Simulation summary

As measured, HfIr (phase not stated) has a formation enthalpy of -196.1 kJ/mol (crystal structure not reported). Within DFT (r2SCAN), HfIr intermetallic [Pnma, no. 62] is found to have an enthalpy of formation of -1.00 eV atom⁻¹.
Ni4Be3Si [Im-3m] was studied in phonons alone in r²SCAN, at 300 K, where its electron mean free path λ at 300 K (r2SCAN) equals 6.9 nm.
Mg<sub>3</sub>P<sub>2</sub> (magnesium phosphide) [R-3c, no. 167] was studied in r²SCAN+rVV10, where its lowest optical phonon frequency at Γ equals 153 1/cm and its ω<sub>max</sub>(Γ) with LO–TO splitting equals 419 1/cm.
The (010) surface of RbAuBr<sub>3</sub> (rubidium gold bromide) [C2/m, no. 12] (7.5 Å film) was studied in DFT-PBE, where its γ<sub>surf</sub> equals 0.09 J m⁻².
In experiments on TaV2 (Fd-3m), the volume is 15.29 Å³/atom (diffraction). TaV<sub>2</sub> Laves phase [Fd-3m, no. 227] was studied in PET-MAD-S 1.6 (machine-learned potential), where its mean atomic volume equals 14.9 A^3/atom.
ScSbTe [P4/nmm] was studied in DFT (r2SCAN), where its enthalpy of formation equals -0.97 eV atom⁻¹.
Within DFT (r2SCAN), Ni<sub>4</sub>SnGe (nickel tin germanide) [Pmn2<sub>1</sub>, no. 31] is found to have a D<sub>calc</sub> of 9.33 g cm⁻³, an E<sub>hull</sub> (compound itself excluded from the hull) of 88 meV per atom, a cohesive energy of 4.44 eV atom⁻¹ and a density of states at the Fermi level of 0.52 per eV per atom.
Within DFT (r2SCAN), LuAcBe2Si2 [P63/mmc] is found to have a D<sub>calc</sub> of 6.90 g cm⁻³, a cohesive energy of 4.69 eV atom⁻¹ and a density of states at the Fermi level of 0.42 per eV per atom.
A nanosheet of WSeTe (two layers, turned 180°, Te over W) was studied in CHGNet 0.3.0+D3(BJ) (machine-learned potential), where its interlayer binding energy of the bilayer equals 0.585 J m⁻².
Within DFT (r2SCAN), MgMnZn<sub>2</sub> intermetallic [Fm-3m, no. 225] is found to have a highest magnetic moment on any atom of 3.89 Bohr magnetons, a μ_0M_s of 0.71 T, a spin polarization ratio at the Fermi energy (absolute value) of 34 % and a min(E<sub>non</sub>-FM) − E<sub>FM</sub> of 141.4 meV per magnetic atom.
wurtzite ZnTe (+2.4% uniaxial strain along [0001], other dimensions held) was studied in bond-order (force field), where its E<sub>strained</sub> − E<sub>unstrained</sub> equals 4.424 meV per atom and its uniaxial stress (+ tensile, − compressive) equals 2.064 GPa.
Cs<sub>2</sub>NaMoF<sub>6</sub> (cesium sodium molybdenum fluoride) [Fm-3m, no. 225] (gap: HSE06, wavelength: 589, thickness: 500) was studied in r²SCAN with independent particles and HSE06's gap, at long wavelengths, where its zero-frequency IPA refractive index n(0) equals 1.55 and its static birefringence Δn (IPA) equals 0.000.
Within r²SCAN+rVV10, TlInBr<sub>4</sub>Cl<sub>2</sub> [C2, no. 5] is found to have a mean atomic volume of 30.4 A^3/atom.
K<sub>4</sub>Na<sub>2</sub>Al<sub>2</sub>H<sub>11</sub> (potassium sodium aluminum hydride) [P4mm, no. 99] was studied in DFT (r2SCAN), where its E<sub>hull</sub> (compound itself excluded from the hull) equals 32 meV per atom and its cohesive energy equals 2.32 eV atom⁻¹.
Within PBE0@PBE, Ca<sub>2</sub>CdSnCl<sub>8</sub> (calcium cadmium tin chloride) [P4mm, no. 99] (at 4.5 GPa) is found to have a calculated minimum direct band gap of 3.925 eV.
BaSb (barium antimonide) [P6<sub>3</sub>/mmc, no. 194] was studied in r²SCAN+rVV10, where its D<sub>calc</sub> equals 5.05 g cm⁻³, its E<sub>hull</sub> (compound itself excluded from the hull) equals 22 meV per atom and its cohesive energy equals 3.71 eV atom⁻¹.
Within DFT (r2SCAN), RbYBeF<sub>6</sub> (rubidium yttrium beryllium fluoride) [P2<sub>1</sub>/m, no. 11] is found to have an enthalpy of formation of -3.90 eV atom⁻¹.
Within DFT (LDA), the (11-20) surface of AlVC<sub>2</sub> (aluminum vanadium carbide) [R3m, no. 160] (9.8 Å film) is found to have a surface electron affinity of 4.14 eV.
CaAlSiH [P3m1, no. 156] (on the lattice of SrAlSiH) was studied in DFT-PBEsol, where its ⟨d<sub>NN</sub>⟩ equals 2.124 Å and its Ca-site bond length averaged over the 3 nearest neighbours equals 2.470 Å.
In experiments on unstrained ScAuGe (P63mc), a = 4.308, c = 6.846 Å (X-ray diffraction). ScAuGe (scandium gold germanide) [P6<sub>3</sub>mc, no. 186] (-0.5% biaxial strain in the (0001) plane) was studied in DFT-PBEsol, where its cell parameter a equals 4.289 Å, its lattice parameter c equals 6.812 Å, its D<sub>calc</sub> equals 9.627 g cm⁻³, its ⟨d<sub>NN</sub>⟩ equals 2.650 Å, its smallest first-neighbour distance of scandium equals 2.819 Å and its distance from Sc to its farthest first-shell neighbor equals 3.406 Å.
MgCdFeO<sub>4</sub> (magnesium cadmium iron oxide) [C2/c, no. 15] was studied in r²SCAN+U, where its mean atomic volume equals 11.7 A^3/atom.
CsGaCrF6 [P41] was studied in r²SCAN+rVV10, where its mean atomic volume equals 15.6 A^3/atom.
rock-salt TaC [Fm-3m] was studied in DFT (r2SCAN), where its density of states N(E) averaged over approximately E<sub>F</sub> ± 0.2 eV equals 0.305 states/eV per atom and its average band velocity magnitude at E<sub>F</sub> equals 9.961 10⁵ m/s.
Within r²SCAN+rVV10, BaAg<sub>2</sub>Se<sub>2</sub> (barium silver selenide) [Pnma, no. 62] is found to have a net magnetization of 0.00 μB per atom.
CsNaFe<sub>2</sub>O<sub>4</sub> (cesium sodium iron oxide) [Pc, no. 7] was studied in DFT (r2SCAN), where its highest magnetic moment on any atom equals 3.51 Bohr magnetons, its μ_0M_s equals 0.00 T and its min(E<sub>non</sub>-FM) − E<sub>FM</sub> equals -451 meV per magnetic atom.
K<sub>4</sub>PdP<sub>2</sub>S<sub>8</sub> [P-1, no. 2] was studied in r²SCAN+rVV10, where its enthalpy of formation equals -0.99 eV atom⁻¹.
KHf2(AsO4)3 [R-3c] was studied in r²SCAN+rVV10, where its mean atomic volume equals 16.0 A^3/atom.
Within r²SCAN+D4, HfBr2F2 [I4/mmm] is found to have a net magnetization of 0.00 μB per atom.
CdZnS<sub>2</sub> (cadmium zinc sulfide) [P-4m2, no. 115] was studied in hybrid DFT (HSE06), where its calculated minimum direct band gap equals 2.562 eV.
Within PW91, B2 NiAl is found to have a density of states N(E) averaged over approximately E<sub>F</sub> ± 0.2 eV of 0.412 states/eV per atom and an average band velocity magnitude at E<sub>F</sub> of 7.250 10⁵ m/s.
CLYC (Cs<sub>2</sub>LiYCl<sub>6</sub>) was studied in r²SCAN+rVV10, where its lowest optical phonon frequency at Γ equals 53 1/cm and its ω<sub>max</sub>(Γ) with LO–TO splitting equals 306 1/cm.
Within DFT-PBEsol, In<sub>2</sub>AlPAs<sub>2</sub> [I-4m2, no. 119] (on the lattice of In2GaPAs2) is found to have a ⟨d<sub>NN</sub>⟩ of 2.511 Å and an Al-site bond length averaged over the 4 nearest neighbours of 2.476 Å.